Calculated properties

Compound; Space group; System; Functional; Remark; Result; experimental value
Ti₂VAl₅B₁₆; No. 191; -; r²SCAN; -; V/N 8 Å3/atom; -
HgCdAs₄; No. 22; -; r2SCAN+rVV10; -; formation enthalpy 0.0 eV atom⁻¹; -
Rb₂PaI₂Cl₄; No. 139; -; r2SCAN+rVV10; -; net magnetization 0.0 μB/atom; -
C₈H₁₄CdCl₂N₆O₂; No. 2; -; r2SCAN+rVV10 shifted to the HSE06 gap; -; "photon energy at which the direct absorption coefficient reaches 1 μm⁻¹ 5.54 eV; calculated excess of the optical onset over the energy gap 0.18 eV; photon energy at which the direct absorption coefficient reaches 10 μm⁻¹ 5.65 eV; direct-transition absorption coefficient α(589 nm) 0.00 per μm; maximum theoretical PV efficiency for a 0.5-micrometer-thick absorber (direct absorption only) 0.0 %"; -
a-Ge–As–Te–Se (36 at.% Ge, 20 at.% As, 19 at.% Te and 25 at.% Se); -; -; r2SCAN+rVV10; a learned potential made the glass; "average Born dynamical charge of arsenic -0.12 e; average Born dynamical charge of germanium 1.97 e; average Born dynamical charge of selenium -1.83 e; average Born dynamical charge of tellurium -1.20 e"; -
SrMn₂As₂; No. 139; at 600 K; r²SCAN; -; "intragrain lattice thermal conductivity along a for a grain size of 100 nm 1.6 W m-1 K-1; lattice thermal conductivity along the b axis within a single 100 nm grain 1.6 W m-1 K-1; single-grain lattice thermal conductivity κ_l (c axis, 100 nm grain) 0.70 W m-1 K-1"; -
UFe₃B₂; No. 191; -; rSCAN; -; V/N 10 Å3/atom; volume = 11.04 Å³/atom (diffraction)
monoclinic HfO₂; -; carbon incorporated on the oxygen sublattice adjacent to niobium incorporated on the hafnium sublattice; r²SCAN; "C_O–Nb_Hf(+7) may not be converged; C_O–Nb_Hf(+5) may not be converged"; charge-state transition level (5+/7+) referenced to the VBM 1.08 eV; -
CoZnSi; P21/m; -; PBEsol; -; "density 6.340 g/cm3; mean nearest-neighbour (NN) spacing 2.302 Å; unit cell dimension a 4.516 Å; b 3.816 Å; c-axis length 4.905 Å; cell angle beta (conventional cell) 109.2 deg"; -
KPtPb₄; No. 71; -; r²SCAN; -; net magnetization 0.0 μB/atom; -
Na₄Y₃InO₈; No. 166; -; r²SCAN; -; "O 2p PDOS per atom integrated over occupied states 5.1; band center ε_2p − E_VBM of occupied O states -1.07 eV"; -
LaMgMnSi₂; No. 119; -; r²SCAN; -; "principal component of the electric field gradient at the lanthanum site 2.34 ×10²¹ V/m²; EFG asymmetry parameter η at the La site 0.00; La quadrupolar coupling magnitude 11.6 MHz; highest ν_NQR(La) 2.49 MHz; principal component of the electric field gradient at the magnesium site -0.18 ×10²¹ V/m²; EFG asymmetry parameter η at the Mg site 0.00"; -
RaEu₂NiO₅; No. 71; -; r2SCAN+U shifted to the HSE06 gap; -; "calculated excess of the optical onset over the energy gap 0.07 eV; photon energy at which the direct absorption coefficient reaches 10 μm⁻¹ 2.65 eV; direct-transition absorption coefficient α(589 nm) 0.00 per μm; maximum theoretical PV efficiency for a 0.5-micrometer-thick absorber (direct absorption only) 10.5 %"; -
BaTb₂Te₄; No. 62; -; r2SCAN+rVV10; -; "a-axis hole effective mass 0.25 m0; effective mass of holes in the c direction 0.92 m0; m_h* along b 1.6 m0"; -
Sr₃Bi₅; No. 43; -; r2SCAN+rVV10; -; "avg. Bader charge (Sr) 1.39 e; avg. Bader charge (Bi) -0.83 e"; -
ZrMn2Ni9; P4/mmm; -; r²SCAN; -; "imaginary part of the interband dielectric function at 0.5 eV 63; imaginary part of the interband dielectric function at 0.75 eV 46; imaginary part of the interband dielectric function at 1 eV 52; imaginary part of the interband dielectric function at 1.25 eV 33; imaginary part of the interband dielectric function at 1.5 eV 26; imaginary part of the interband dielectric function at 2 eV 34"; -
Ca2Cu2Ge3; Cmcm; -; r²SCAN; -; ρλ product along the least favorable axis 34.2 ×10⁻¹⁶ Ω m²; -
α-CeS₂; -; -; r²SCAN; -; density 5.02 g/cm3; CeS2 (phase not stated): density = 5.02 g/cm³
Ac₄Ti₄O₁₁; No. 6; -; r2SCAN+U; -; abs(m_spin) on Ti (SOC) 0.66 μB; -
a-SiO₂–BiNi interface; -; -; r2SCAN with HSE06 band edges; "a learned potential made the glass; doubtful"; hole barrier height 5.16 eV; -
Y₃WO₇; No. 20; neutral yttrium-on-tungsten antisite defect, 44-atom cell; MS-B86bl; -; N(E) within ~0.4 eV of E_F 0.174 states/eV per atom; -
AuCr4GaS8; F-43m; Cd substituting for Au, 1 in 4; HSEsol; not the ground state; "total magnetic moment per cell 47.22 μB; maximum spin magnetic moment on a single atom 2.901 μB"; -
Sc11Ge10; I4/mmm; (112) surface; r²SCAN; -; work function φ 3.7 eV; -
Pt₄Ag; No. 166; neutral silver vacancy, 35-atom cell; r²SCAN; -; "mean radial displacement of the defect's first coordination shell (positive outward) -0.041 Å; largest displacement of a host atom 0.055 Å"; -
low kalsilite (KAlSiO₄); -; -; r²SCAN; signs depend on the cell's orientation; "ionic contribution to the electro-optic coefficient r33 -0.63 pm/V; ionic contribution to the electro-optic coefficient r41 0.22 pm/V; ionic contribution to the electro-optic coefficient r13 -0.12 pm/V; ionic contribution to the electro-optic coefficient r51 -0.17 pm/V"; -
Tl₄ThTe₄; No. 12; -; r2SCAN+rVV10; -; "m_h* along b 0.43 m0; m_h at 17° to [100] 1.0 m0; m_h* (17° from c*) 1.6 m0"; -
4H-SiC; No. 186; gallium incorporated on the silicon sublattice adjacent to a silicon-on-carbon antisite defect; HSE06; "Ga_Si–Si_C(+5) can rearrange into a lower defect; Ga_Si–Si_C(+5) may not be converged; Ga_Si–Si_C can rearrange into a lower defect; shallow levels aren't counted"; highest stable charge state 5 e; -
TiIrCoAl; F-43m; -; PBEsol+DMFT; -; "max. long-lived d moment (PM state) 0.695 μB; max. instantaneous d moment 1.543 μB"; -
Ta₆CrAl; No. 200; -; r²SCAN; -; "principal component of the electric field gradient at the tantalum site 25.5 ×10²¹ V/m²; EFG asymmetry parameter η at the Ta site 0.69; Ta quadrupolar coupling magnitude 1952 MHz; highest ν_NQR(Ta) 397 MHz; principal component of the electric field gradient at the chromium site 0.00 ×10²¹ V/m²; principal component of the electric field gradient at the aluminum site 0.00 ×10²¹ V/m²"; -
YNb₂Fe₉; No. 166; -; r²SCAN; -; "ρλ product along the least favorable axis 30.3 ×10⁻¹⁶ Ω m²; spin polarisation of the current 20 %"; -
Sc₂AlF₉; No. 164; -1.6% biaxial strain in the (0001) plane; HSE06; -; calculated VBM–CBM gap 9.0 eV; -
HgRh₂S₄; No. 227; -; r2SCAN shifted to the HSE06 gap; -; "long-wavelength index of refraction 3.34; high-frequency dielectric constant 11.1; n at 589 nm 4.34; photon energy at which the direct absorption coefficient reaches 1 μm⁻¹ 1.98 eV; calculated excess of the optical onset over the energy gap 0.29 eV; photon energy at which the direct absorption coefficient reaches 10 μm⁻¹ 2.20 eV"; -